{"formula": "YGe", "sg": "#194", "case": "initial structure: wurtzite", "xc": "PET-OMAD-S (machine-learned potential)", "volume [A^3/atom]": 30.4}
{"formula": "Ag₃SbSe₂S₂", "sg": "#5", "xc": "r²SCAN", "high-frequency dielectric constant ε_∞ (r2SCAN)": 9.84}
{"formula": "Zn₂GaO₂N", "sg": "#36", "case": "carbon dopant on an oxygen site", "xc": "r²SCAN with HSE06 band edges", "remark": "further charges may be stable", "charge-state transition level (0/2+) referenced to the VBM [eV]": 1.27, "charge-state transition level (0/2+) under the CBM [eV]": 1.37}
{"formula": "ScAsSe₂S", "sg": "#11", "xc": "evGW0", "computed bandgap energy [eV]": 2.00}
{"formula": "C₁₈H₂₈Br₂O₂", "sg": "#2", "xc": "HSE06", "computed bandgap energy [eV]": 4.29}
{"formula": "Sc₃Ir₄Al", "sg": "#47", "xc": "r²SCAN", "volume [A^3/atom]": 15.8}
{"formula": "γ-InSe", "sg": "R3m", "case": "at 2 GPa", "xc": "r²SCAN+D3(BJ)", "lowest optical phonon frequency at Γ (imaginary shown as negative) [cm-1]": 42.25, "κ_l,avg (300 K) [W/m·K]": 7.863, "in-plane (⊥ c) lattice thermal conductivity at room temperature [W/m·K]": 10.21, "κ_L along the c axis at room temperature [W/m·K]": 3.163, "lattice thermal conductivity (κ_xx + κ_yy + κ_zz)/3 at room temperature with one isotope per element [W/m·K]": 8.022, "experiment": "InSe (R3m) at ambient pressure: thermal conductivity 8.5 W/(m K) (in the basal plane, 295 K, beam-offset time-domain thermoreflectance); InSe (γ, R3m) at ambient pressure: thermal conductivity 10.42 W/(m K) (in the basal plane), thermal conductivity 1.74 W/(m K) (along c)"}
{"formula": "Ca4P6O19", "sg": "P-1", "case": "Na on Ca's site, site 2i at 0.19 0.01 0.63", "xc": "r²SCAN with HSE06 band edges", "remark": "further charges may be stable", "charge-state transition level (-/0) referenced to the VBM [eV]": 1.98, "charge-state transition level (-/0) under the CBM [eV]": 5.46}
{"formula": "Rb3AuI2", "sg": "Immm", "xc": "HSE06", "computed bandgap energy [eV]": 3.86}
{"formula": "AgCdAlTe₃", "sg": "#9", "xc": "HSE06+D3", "ΔH_f [eV atom⁻¹]": -0.40}
{"formula": "CsAlThS₄", "sg": "#11", "xc": "r²SCAN+rVV10", "effective mass of electrons [m0]": 1.80}
{"formula": "ZnWN₂", "sg": "#194", "case": "tungsten monovacancy, in equilibrium with the host's decomposition products", "xc": "r²SCAN with HSE06 band edges", "formation energy E_f of the defect with charge -4 for a Fermi level at the top of the valence band [eV]": 5.62}
{"formula": "Nb₄AlC₃(0001) grown on AgGaSe₂(110)", "xc": "r²SCAN+rVV10", "remark": "this method failed a lab check: work of separation", "work of separation [J/m^2]": 2.61}
{"formula": "CoSb₂O₆", "sg": "#136", "xc": "r²SCAN+U shifted to the HSE06 gap", "computed absorption threshold measured from the band-gap energy [eV]": 1.25, "photon energy hν at the 10 per micron onset of direct absorption [eV]": 4.27, "direct contribution to the absorption coefficient at 589 nm [per μm]": 0.016, "theoretical maximum power conversion efficiency of a 0.5 μm thick solar cell from direct absorption [%]": 4.2}
{"formula": "TaPd₃", "case": "(10-10) film, approximately 14 Å in thickness, {10-10}-oriented in the parent hexagonal frame, platinum in place of the outermost palladium", "xc": "HSEsol", "computed bandgap energy [eV]": 0.00}
{"formula": "LiCaCoF₆", "sg": "#15", "xc": "r²SCAN+U", "Co–F nearest-neighbor distance [angstrom]": 1.90, "Li–F nearest-neighbor distance [angstrom]": 1.98, "Ca–F nearest-neighbor distance [angstrom]": 2.26}
{"formula": "A15 Ti₃Ir", "sg": "#223", "case": "+0.75% uniaxial strain parallel to [110]", "xc": "HSE06", "E_strained − E_unstrained [meV/atom]": -6.138, "uniaxial stress (tension positive) [GPa]": -1.142}
{"formula": "Ti₃Mo₂Ni", "sg": "#123", "xc": "LDA", "DOS near E_F (about ±0.2 eV) [states/eV per atom]": 0.983}
{"formula": "Rb₂UCl₆", "sg": "#12", "xc": "r²SCAN+U", "electron effective mass along [101̄] [m0]": 11, "electron mass parallel to the b-axis [m0]": 14, "effective mass of electrons at an angle of 21° to the normal of the ab plane [m0]": 19}
{"formula": "Ba₃Zn₃(TeO₆)(PO₄)₂", "sg": "#150", "xc": "r²SCAN", "energy above the convex hull [meV/atom]": 0.0, "E_coh [eV atom⁻¹]": 5.01, "crystal density [g/cm^3]": 5.14, "DFT+SOC formation energy [eV atom⁻¹]": -2.425}
{"formula": "SbN₂Te₂", "sg": "#12", "xc": "r²SCAN+rVV10", "Sb 5s orbital occupancy per atom": 1.8, "normalized first moment of the occupied Sb 5s projected density of states about E_F [eV]": -9.18, "Sb 5p orbital occupancy per atom": 2.7, "normalized first moment of the occupied Sb 5p projected density of states about E_F [eV]": -3.94, "N 2p orbital occupancy per atom": 3.0, "normalized first moment of the occupied N 2p projected density of states about E_F [eV]": -6.72}
{"formula": "RuPt4", "sg": "I4/m", "xc": "HSE06", "second-order elastic constant C33 [GPa]": 414.2, "second-order elastic constant C44 [GPa]": 132.1, "Poisson's ratio (Hill)": 0.331, "polycrystalline longitudinal sound velocity [km/s]": 4.726, "polycrystalline transverse sound velocity [km/s]": 2.376, "Debye temperature from elastic constants [K]": 323.7}
{"formula": "BiIn₂GaS₆", "sg": "#11", "case": "holmium dopant on a bismuth site", "xc": "r²SCAN+rVV10 with HSE06 band edges", "remark": "further charges may be stable; 4f levels left out", "charge-state transition level (0/4+) referenced to the VBM [eV]": 0.51, "charge-state transition level (0/4+) under the CBM [eV]": 2.21}
{"formula": "C₂₆H₂₈N₄O₁₀", "sg": "#2", "xc": "r²SCAN+rVV10", "computed bandgap energy [eV]": 1.98}